Computed values

## K2Ga(CO3)(PO4) (P21/m)
HSE06 with spin-orbit coupling results
calculated band gap: 6.00 eV

## HgAlAsTe (Pmm2)
r2SCANh results
calculated band gap: 1.10 eV

## Li2ZnMnCl6 (R3)
HSE06 results
calculated band gap: 4.95 eV

## K2InPuF8 (I-4m2)
HSE06 results
calculated band gap: 2.91 eV

## C28H26N4S4 (P-1)
ωB97X results
calculated band gap: 4.63 eV

## LuTiO3 (Cc)
r2SCAN+U results
calculated band gap: 0.87 eV

## CaLaY2Te4 (Imma), Imma order with 62% unlike pairs
TM results
calculated band gap: 0.00 eV

## Ta3GeC (Cmcm)
HSE06 results
calculated band gap: 0.00 eV

## MnCo2Ge (Fm-3m), at 10 GPa
HSE06 results
calculated band gap: 0.00 eV
measured: MnCo2Ge (L21 Heusler, Fm-3m) at ambient pressure: band gap 0 eV (metallic, no gap)

## Tl3La3US8 (R-3m)
HSE06 results
calculated band gap: 2.42 eV

## PtCu4Zn5 (P4/mmm)
r2SCAN results
calculated band gap: 0.00 eV

## Tl3LaPu2Se6 (C2/m)
HSE06 results
calculated band gap: 2.09 eV